Experimental results

| compound | conventional cell volume [Å³], measured |
|---|---|
| Tm (hcp, P63/mmc, 2 atoms per cell) | 59.66 |
| MgCO3 (calcite type, R-3c, hexagonal axes, 30 atoms per cell) | 279.7 |
| Cr3P (I-4, 32 atoms per cell, powder X-ray diffraction) | 384.5 |
| C3H9ON6I (P-1, Z = 2, 293 K, diffraction) | 440.8 |
| CeMg3 (D0_3 (BiF3 type), Fm-3m, 16 atoms per cell) | 411.5 |
| PaO (rock-salt, Fm-3m, 8 atoms per cell) | 122 |
| ZnS (15R, R3m, 30 atoms per cell, hexagonal axes) | 591.4 |
| C4H10O3S (P21/c, Z = 4, 150 K, diffraction) | 633.9 |
| Y3TaO7 (C2221, Z = 4, diffraction) | 579.6 |
| AlSb (F-43m, Z = 4) | 232.6 |
| Rh2CuSn (Heusler, Fm-3m, Z = 4) | 232.2 |
| CoP2H14C4N2O6 (C2/c, 116 atoms per cell, 293 K, diffraction) | 1098 |
| SmOI (PbFCl type, P4/nmm, Z = 2, X-ray powder diffraction) | 147.7 |
| UB2 (hexagonal, P6/mmm, Z = 1) | 33.83 |
| K3TmV2O8 (P-3m1, Z = 1, single crystal, 293 K, single-crystal X-ray diffraction) | 228.1 |
| Bi2Pt (Pa-3, 12 atoms per cell, 293 K, X-ray powder diffraction) | 300.4 |
| MgH4C4O6 (C2/c, Z = 4, 293 K, diffraction) | 568 |
| CeC2 (CaC2 type, I4/mmm, 6 atoms per cell, 5 K, neutron diffraction) | 97.26 |
| Li2AlRh (F-43m, 16 atoms per cell, diffraction) | 217.2 |
| Sr (β, hcp, P63/mmc, 2 atoms per cell) | 114.1 |
| As2Pt (Pa-3, 12 atoms per cell, diffraction) | 212.6 |
| Mn3O4 (I41/amd, 28 atoms per cell, 295 K, diffraction) | 314.9 |
| CuInCr4S8 (A-site ordered cubic spinel, F-43m, Z = 4, 300 K, synchrotron powder XRD) | 1018 |
| C7H5FO2S (P-1, Z = 4, 100 K, diffraction) | 703.8 |